monoclinic Na₃Rh₂NpS₆ in #12 / DFT-r2SCAN / magnetization M: 0.00 Bohr magnetons per atom
Sr₀.₉₃₈Cr₀.₀₆₂O in #225, statistically disordered mixed crystal / DFT-r2SCAN / average Sr–O bond length: 2.58 Å / average Cr–O bond length: 2.39 Å
cubic strontium magnesium tungstate in #225, (1 1 1) face, outermost layer half a plane of Mg, subsurface SrO₃, from the bulk band edges / DFT-HSE06 / surface electron affinity: 0.65 eV
In(101) on AlF3(11−20) (rhombohedral trifluoride structure) / r2SCAN+rVV10 (remark: this method failed a lab check: a work of adhesion's change between two substrates) / separation work: 0.19 J/m^2 / W_adh (upper limit 2 × metal surface energy): 0.19 J/m^2 / θ_c: 129 degrees
Na2PdO2 in Immm / DFT-HSE06 / calculated direct band gap: 3.76 eV / calculated band gap with SOC: 3.11 eV
CdBeTe2 in Cm, holes / HSE06 + spin-orbit coupling / S (900 K, doping 1e+18 cm⁻³): 576 μV K⁻¹ / S (900 K, doping 1e+19 cm⁻³): 380 μV K⁻¹ / S (900 K, doping 1e+20 cm⁻³): 207 μV K⁻¹ / S (900 K, doping 1e+21 cm⁻³): 85 μV K⁻¹
cubic copper(I) tetrathiophosphate in #215 / BLYP (remark: without LO-TO splitting) / ω_max(Γ): 365 cm-1 [measured: Cu3PS4 (Pmn21): highest zone-centre phonon = 539 cm⁻¹ (298 K, A' mode, IR and Raman)]
rhombohedral HfH₂S in #160, for T = 600 K / DFT-r2SCAN / κ_ph: 11 W/(m K) / κ_L (isotopically pure): 11 W/(m K) / lattice contribution to the thermal conductivity with 100 nm grains: 7.5 W/(m K) / thermal diffusivity α (lattice only): 3.9 mm²/s / volumetric heat capacity at constant volume: 2.93 MJ/(m³ K) / anharmonic phonon line width in % of frequency (heat-capacity-weighted average): 3.9
orthorhombic MgIrSi₂ in #63 / DFT-r2SCAN / R at λ = 450 nm: 48 % / R at λ = 550 nm: 40 % / R at λ = 633 nm: 38 % / R at λ = 650 nm: 39 %
SrCaSiO4 in Pnma, site: Sr / PBEsol ΔSCF, scaled to measurement / estimated lowest 4f→5d absorption energy of Ce³⁺: 3.43 eV
scheelite strontium tungsten oxide in #88, missing O atom (v_O) / r2SCAN with HSE06 band edges (remark: further charges may be stable) / ZPL energy for hole capture by the 0 charge state: 3.45 eV / Franck-Condon shift d_FC for capture of a hole by a center of charge 0: 0.95 eV / average vibrational quantum for hole capture by a center of charge 0: 43 meV / lower bound on the Huang–Rhys factor S for hole capture in charge state 0: 22.3 / classical barrier for nonradiative hole capture in charge state 0: 1.64 eV / PL peak position for radiative hole capture by the 0 charge state: 2.50 eV
monoclinic Cs₂AcLaS₃O in #6 / BLYP / calculated lowest direct band-gap energy E_dir: 2.516 eV
orthorhombic RbNaAg₂Br₄ in #23 / DFT-HSE06 / calculated direct band gap: 3.55 eV / calculated band gap with SOC: 2.54 eV
orthorhombic Pt₄B in #68 / DFT-r2SCAN / ⟨q_Bader⟩(Pt): -0.23 e / ⟨q_Bader⟩(B): 0.91 e
tetragonal Heusler Pt₂MnGa / DFT-r2SCAN / real part of the dielectric function at 633 nm: 0.50 / dielectric loss factor ε″ at 633 nm wavelength: 17
FePt5 in Cmmm / DFT-r2SCAN / magnetic polarization J: 0.68 T / spin polarisation at the Fermi level: -13 %
Y2Ag2SeS3 in Cm / DFT-r2SCAN / vibrational frequency with the highest IR intensity: 201 cm-1 / intensity of the strongest IR band: 742 km/mol / total IR intensity: 3582 km/mol / highest polar LO phonon frequency: 319 cm-1
MgSn5Si4Te12 in P312, interstitial H / the study of a defect (r2SCAN+rVV10, against HSE06's band edges) / defect formation enthalpy at mid-gap E_F under the growth conditions most favourable to the defect: 1.05 eV
orthorhombic BaSnS₃ in #62, vanadium substituting for Sn / DFT-HSE06 / E(+1/0) - E_VBM: 0.17 eV / E_CBM - E(+1/0): 1.52 eV / E(0/-1) - E_VBM: 0.83 eV / E_CBM - E(0/-1): 0.85 eV
ZnGa2Te3Se in P1, electrons / r2SCAN + spin-orbit coupling / peak thermoelectric power factor per relaxation time at room temperature for a thermopower magnitude of 100 μV/K or more: 2.1 ×10¹⁰ W/(m K² s) / peak thermoelectric power factor per relaxation time at 600 K for a thermopower magnitude of 100 μV/K or more: 25 ×10¹⁰ W/(m K² s)
CaW2B6 in Immm, neutral Ca-on-W antisite, 27-atom cell / rev-vdW-DF2 / density of electronic states g(E) within roughly 0.4 eV on either side of the Fermi level: 0.228 states/eV per atom
Ca3Ir4Ga4 in I-43m / DFT-r2SCAN / absorption cross section per unit volume of a small sphere in water from 400 to 700 nm: 26 μm²/μm³ / absorption cross section per unit volume of a small sphere in water from 700 to 1350 nm: 6.2 μm²/μm³
rhombohedral Ba₂CuZn in #160, P = 4.5 GPa / DFT-r2SCAN / density of electronic states g(E) within roughly 0.2 eV on either side of the Fermi level: 0.775 states/eV per atom / average Fermi velocity: 3.701 10⁵ m/s
La6PtIn3 in Pnnm / DFT-r2SCAN / nearest-neighbour bond length d(La–Pt): 2.77 Å / nearest-neighbour bond length d(La–In): 3.12 Å